DFT results

Y9C (Cmcm, orthorhombic) by r²SCAN -> largest atomic moment 0.47 μB, magnetisation 0.09 T, size of the spin polarisation at Fermi level 6 %, lead of parallel spins over the best other order -12 meV per magnetic atom
TcCd15Hg16O16Se16 (P1, triclinic) by r²SCAN (remark: the magnetic order is undecided) -> largest atomic moment 1.99 μB, magnetisation 0.03 T, size of the spin polarisation at Fermi level 1 %, lead of parallel spins over the best other order 2 meV per magnetic atom
Ti3MnSe6 (R-3, rhombohedral) by r²SCAN+rVV10 -> largest atomic moment 4.12 μB, magnetisation 0.17 T, lead of parallel spins over the best other order 8 meV per magnetic atom
Pd3IrMn4 (P4mm, tetragonal) by r²SCAN -> largest atomic moment 4.02 μB, magnetisation 0.02 T, size of the spin polarisation at Fermi level 17 %, lead of parallel spins over the best other order -183 meV per magnetic atom
CdVO3 (Imma) by r²SCAN+U (remark: the magnetic order is undecided) -> largest atomic moment 0.73 μB, magnetisation 0.17 T, lead of parallel spins over the best other order 0.6 meV per magnetic atom [measured: CdVO3 (Pnma): net moment = 0.2 μB/atom (roughly, at 2 K, by SQUID magnetometry, on a polycrystal)]
YFeAsO6 (P-1) by r²SCAN+U+rVV10 -> largest atomic moment 3.85 μB, magnetisation 0.00 T, lead of parallel spins over the best other order -247 meV per magnetic atom
Cu2Rh3 (R-3m, rhombohedral) by r²SCAN (remark: the magnetic order is undecided) -> largest atomic moment 0.20 μB, magnetisation 0.05 T, size of the spin polarisation at Fermi level 13 %, lead of parallel spins over the best other order 1 meV per magnetic atom
L10 PdCo by r²SCAN -> largest atomic moment 2.17 μB, magnetisation 1.06 T, size of the spin polarisation at Fermi level 64 %, lead of parallel spins over the best other order 72 meV per magnetic atom [measured: PdCo (alloy, Fm-3m): saturation moment per atom = 1.165 μB (magnetic induction); PdCo (phase not stated): ordered moment = 2 μB (for Co, neutron diffraction)]
Y4AuN3 (R-3m) by GGA-PBEsol (remark: the magnetic order is undecided) -> largest atomic moment 0.08 μB, magnetisation 0.07 T, size of the spin polarisation at Fermi level 21 %
Al3Co9Fe4 (Pm-3m, cubic) by OFR2 -> largest atomic moment 2.86 μB, magnetisation 1.53 T, size of the spin polarisation at Fermi level 10 %, lead of parallel spins over the best other order 105 meV per magnetic atom
SnCo2Fe2Ti2Ge (P4mm, tetragonal) by r²SCAN -> largest atomic moment 1.61 μB, magnetisation 0.00 T, size of the spin polarisation at Fermi level 0.00 %, lead of parallel spins over the best other order -60 meV per magnetic atom
Ru4Ti3Sr2K6TeO24 (R-3m, rhombohedral) by r²SCAN -> largest atomic moment 1.39 μB, magnetisation 0.00 T, lead of parallel spins over the best other order -115 meV per magnetic atom
CoZrRuO6 (P21/c) by r²SCAN+U -> largest atomic moment 1.35 μB, magnetisation 0.00 T, lead of parallel spins over the best other order -98 meV per magnetic atom
Mn8VHf3 (P3m1, trigonal) by r²SCAN -> largest atomic moment 3.18 μB, magnetisation 0.00 T, size of the spin polarisation at Fermi level 0.00 %
CuMgV2O6 (P21/c) by r²SCAN+U (remark: the magnetic order is undecided) -> largest atomic moment 0.80 μB, magnetisation 0.11 T, lead of parallel spins over the best other order 1 meV per magnetic atom
Ti3SiO6 (P-1) by r²SCAN+U -> largest atomic moment 1.14 μB, lead of parallel spins over the best other order -77.1 meV per magnetic atom
CoBrCl (I212121) by r²SCAN+U -> largest atomic moment 2.57 μB, magnetisation 0.00 T, lead of parallel spins over the best other order -23 meV per magnetic atom
AlMn3La2Sr2Si4B12 (C2, monoclinic) by r²SCAN -> largest atomic moment 3.58 μB, magnetisation 0.00 T, size of the spin polarisation at Fermi level 0.00 %, lead of parallel spins over the best other order -102.9 meV per magnetic atom
WSnCoO6 (P-31c, trigonal) by r²SCAN+U+rVV10 (remark: the magnetic order is undecided) -> largest atomic moment 2.61 μB, magnetisation 0.35 T, lead of parallel spins over the best other order 0.0 meV per magnetic atom
TlTaTi2 (P4/mmm, tetragonal) by r²SCAN -> largest atomic moment 0.53 μB, magnetisation 0.00 T, size of the spin polarisation at Fermi level 0.00 %, lead of parallel spins over the best other order -5 meV per magnetic atom
NiBi2O6 (P321, trigonal) by r²SCAN+U -> largest atomic moment 1.72 μB, magnetisation 0.00 T, lead of parallel spins over the best other order -8 meV per magnetic atom
GdNi7O12 (Im-3) by r²SCAN+U (remark: the magnetic order is undecided) -> largest atomic moment 6.94 μB, magnetisation 0.87 T, size of the spin polarisation at Fermi level 100 %, lead of parallel spins over the best other order 1 meV per magnetic atom
Sn2In3Co2Zr4 (Pbam, orthorhombic) by r²SCAN -> largest atomic moment 1.44 μB, magnetisation 0.00 T, size of the spin polarisation at Fermi level 0.00 %, lead of parallel spins over the best other order -80 meV per magnetic atom
Pr7Nb8VO32 (C2) by r²SCAN (remark: 4f moments left out; the magnetic order is undecided) -> largest atomic moment 1.55 μB, magnetisation 0.04 T